Calculated properties

Q: What does optB88-vdW give for Al₂SnSi₃O₁₁ [P1, no. 1] (remark: doubtful: it includes the strain energy of another functional's geometry)?
A: The E_form is -2.79 eV atom⁻¹.

Q: What does r2SCAN+rVV10 give for Ag₂InGaSe₄ [I4̄, no. 82] (evaluated at temperature T = 300 K)?
A: The percentage ratio of third-order to harmonic forces under classical thermal sampling is 23, the four-phonon share of heat-carrying phonon scattering in per cent is 35 and the percentage of κ_lat carried by phonon coherences is 24.

Experimentally, RbTiO(AsO4) (Pna21) has a refractive index of 1.8294 (at 633 nm, least principal value) and a size of the birefringence of 0.0782 (at 1064 nm).
Task: estimate the r2SCAN shifted to the HSE06 gap result for RTA (RbTiO(AsO₄)).
Answer: static index of refraction (electronic only) 1.84, ε_inf 3.40, n at 589 nm 1.89, optical anisotropy Δn in the long-wavelength limit 0.059, refractive-index anisotropy at 589 nm 0.069 and reciprocal dispersive power 28

Q: What does DFT-PBEsol give for the (110) surface of TiWN [I41md] (8.9 Å film)?
A: The electronic density of states near the Fermi level (within about 0.2 eV) is 0.749 states/eV per atom.

Task: estimate the DFT (r2SCAN) result for Sc4AuAlC2 [P-6m2].
Answer: mean Bader basin volume V_Bader of Sc 10.7 Å³, mean Bader basin volume V_Bader of Au 27.7 Å³, mean Bader basin volume V_Bader of Al 31.5 Å³ and mean Bader basin volume V_Bader of C 17.7 Å³

Task: estimate the r2SCAN+U result for CaNp(PO4)2 [C2].
Answer: E_hull 36 meV/atom and theoretical density 5.06 g cm⁻³

Task: estimate the rSCAN result for NaRbK₂OI₂ [I4mm, no. 107].
Answer: average volume per atom 34.4 Å³/atom

As measured, unstrained InN (wurtzite, P63mc) has a band gap of 0.7 eV (298 K, approximate).
Task: estimate the revM06 result for InN (under +1.8% shear between [11̄00] and [112̄0]).
Answer: calculated band gap E_g 2.22 eV

Task: estimate the r2SCAN+rVV10 result for TlCeCuSe₃ [Cmcm, no. 63].
Answer: hole effective mass along the a axis 1.2 m₀, hole effective mass along [010] 1.8 m₀ and effective hole mass along the crystallographic c axis 5.2 m₀

Q: What does r2SCAN with spin–orbit coupling give for SrCaZnBi2 [Cmc21] (remark: The undoped crystal's own electrons and holes change the coefficient by 10 μV/K or more up to 10¹⁹ per cm³ at 300 K, up to 10²⁰ at 600 K and up to 10²⁰ at 900 K, and the second set's often at heavier doping and lower temperature too. Those values, of which some even have their sign reversed, hang on the overlap, and on giving electrons and holes the same relaxation time. r2SCAN can close a real gap. HSE06 gives these bands no gap)?
A: The Seebeck coefficient S_a of the undoped material at 300 K is -44 μV/K, the Seebeck coefficient S_a of the undoped material at 600 K is -68 μV/K, the Seebeck coefficient S_a of the undoped material at 900 K is -81 μV/K, the S_b (undoped, 300 K) is 31 μV/K, the S_b (undoped, 600 K) is 52 μV/K and the S_b (undoped, 900 K) is 68 μV/K.

Task: estimate the DFT (r2SCAN) result for ZnHfN₂ [I4₁/amd, no. 141].
Answer: ΔE(VB1–VB2) 0.00 eV

Q: What does HSE06+D3(BJ) give for O1-NiO₂?
A: The calculated smallest direct gap is 2.909 eV.

Q: What does DFT (r2SCAN) give for the (101̄1) hexagonal PuH₃ surface [P6₃/mmc, no. 194] (outermost layer H, subsurface 2 H)?
A: The scalar surface stress ½ Tr f (positive if tensile) is 1.2 N/m.

Q: What does DFT (r2SCAN) give for Sc₂RuAuC [P4/mmm, no. 123]?
A: The scandium 3d occupation number per atom is 1.8, the barycentre of the filled part of the Sc 3d band referenced to the Fermi energy is -2.49 eV, the ruthenium 4d occupation number per atom is 7.1, the barycentre of the filled part of the Ru 4d band referenced to the Fermi energy is -2.60 eV, the gold 5d occupation number per atom is 9.6 and the barycentre of the filled part of the Au 5d band referenced to the Fermi energy is -4.73 eV.

Q: What does r2SCAN+U give for Mn₃(BO₃)₂ [Pnnm, no. 58] (evaluated at temperature T = 300 K)?
A: The median free path ℓ of the phonons that carry heat is 21 nm, the median group velocity of heat-carrying phonons is 3.3 km s⁻¹ and the median τ of heat-carrying phonons is 5.4 ps.

Task: estimate the HSE06+D3(BJ) result for Y₂H₂SeS₃ [Pm, no. 6].
Answer: average volume per atom 20.9 Å³/atom

Task: estimate the DFT (r2SCAN) result for Mg₃RuPd₂Sn₃ [P6̄2m, no. 189] (remark: doubtful).
Answer: electronic density of states near the Fermi level (within about 0.2 eV) 0.451 states/eV per atom

Task: estimate the DFT (r2SCAN) result for TiPt6Ga [P4/mmm].
Answer: nearest-neighbour spacing d(Pt–Pt) 2.74 Å, NN Ti–Pt separation 2.74 Å and NN Pt–Ga separation 2.77 Å

Q: What does r2SCAN+rVV10 give for Ba₂SrAl₂P₄ [C2/m, no. 12]?
A: The linear pressure coefficient of E_g is -54.3 meV/GPa, the calculated band-gap deformation potential dE_g/d ln V is 2.49 eV, the calculated direct-gap volume deformation potential a_V is 2.34 eV and the bulk modulus is 45.8 GPa.

Task: estimate the DFT (r2SCAN) result for the (130) Ti₃ZnO surface [Cmcm, no. 63].
Answer: work function 3.86 eV

Q: What does r2SCAN+rVV10 give for Cs₂HgI₄ [P2₁/m, no. 11]?
A: The E_form is -1.20 eV atom⁻¹.

Task: estimate the r2SCAN shifted to the HSE06 gap result for Li₂AgNpO₆ [C2/m, no. 12].
Answer: static index of refraction (electronic only) 2.40, ε_inf 5.74, n at 589 nm 2.74, optical anisotropy Δn in the long-wavelength limit 0.393, refractive-index anisotropy at 589 nm 0.674 and lowest photon energy with direct absorption coefficient α_dir ≥ 1 μm⁻¹ 2.01 eV

Q: What does r2SCAN with spin–orbit coupling give for MoNiP₂ [P6₃/mmc, no. 194] (remark: The undoped crystal's own electrons and holes change the coefficient by 10 μV/K or more up to 10²¹ per cm³ at 300 K, up to 10²¹ at 600 K and up to 10²¹ at 900 K, and the second set's often at heavier doping and lower temperature too. Those values, of which some even have their sign reversed, hang on the overlap, and on giving electrons and holes the same relaxation time. r2SCAN can close a real gap. HSE06 gives these bands no gap)?
A: The σ/τ at zero doping and T = 300 K is 230 ×10¹⁸ per Ω m s, the σ/τ at zero doping and T = 600 K is 230 ×10¹⁸ per Ω m s and the σ/τ at zero doping and T = 900 K is 240 ×10¹⁸ per Ω m s.

Task: estimate the r2SCAN+U result for Sr5Fe4MoO15 [C2/m].
Answer: average Sr Bader charge 1.64 e, average Fe Bader charge 1.94 e, average Mo Bader charge 2.89 e and average O Bader charge -1.26 e

Task: estimate the HSE06 with spin–orbit coupling result for free carriers (electrons) in MgAl₄O₇ [C2/c, no. 15].
Answer: maximum PF/τ at 300 K 2.7 ×10¹⁰ W/(m K² s), maximum PF/τ at 600 K 7.4 ×10¹⁰ W/(m K² s) and maximum PF/τ at 900 K 13 ×10¹⁰ W/(m K² s)

Q: What does DFT (r2SCAN) give for ZrNiIn₅ [P4/mmm, no. 123]?
A: The magnitude of e²qQ/h at the Ni site is 1.64 MHz and the highest pure quadrupole resonance frequency of nickel is 0.820 MHz.

Task: estimate the DFT (r2SCAN) result for BaCaTa₂O₇ [Immm, no. 71].
Answer: elastic stiffness constant C11 345 GPa, elastic stiffness constant C12 78.2 GPa, elastic stiffness constant C13 82.2 GPa, elastic stiffness constant C22 344 GPa, elastic stiffness constant C23 65.7 GPa and elastic stiffness constant C33 179 GPa

Q: What does r2SCAN with HSE06 band edges give for cadmium on the selenium site (Cd_Se) in Cd₂OSe [I4̄2d, no. 122] (in the growth regime where the defect forms most readily)?
A: The formation energy in the 0 charge state with the Fermi level at the valence band maximum is 0.51 eV.

Q: What does DFT (r2SCAN) give for Mg₂Cu₃Zn [R3̄m, no. 166]?
A: The calculated band gap E_g is 0.00 eV.

Task: estimate the DFT (r2SCAN) result for AlNbO₄ [I4̄m2, no. 119] (under biaxial strain of -1% in the (001) plane).
Answer: strain energy per atom 2.722 meV/atom and mean in-plane normal stress in the tension-positive convention -3.592 GPa

Q: What does M06-SX give for Pb₂CoNbO₆ [Fm3̄m, no. 225] (remark: doubtful: the cells may be in different spin or electronic states, so their differences needn't come from the stated change)?
A: The calculated band gap E_g is 3.35 eV.

Q: What does DFT (r2SCAN) give for Ti2WGa2 [P4/mbm]?
A: The titanium 3d occupation number per atom is 2.9, the barycentre of the filled part of the Ti 3d band referenced to the Fermi energy is -1.41 eV, the tungsten 5d occupation number per atom is 5.0, the barycentre of the filled part of the W 5d band referenced to the Fermi energy is -1.54 eV, the gallium 4s occupation number per atom is 1.1 and the barycentre of the filled part of the Ga 4s band referenced to the Fermi energy is -6.89 eV.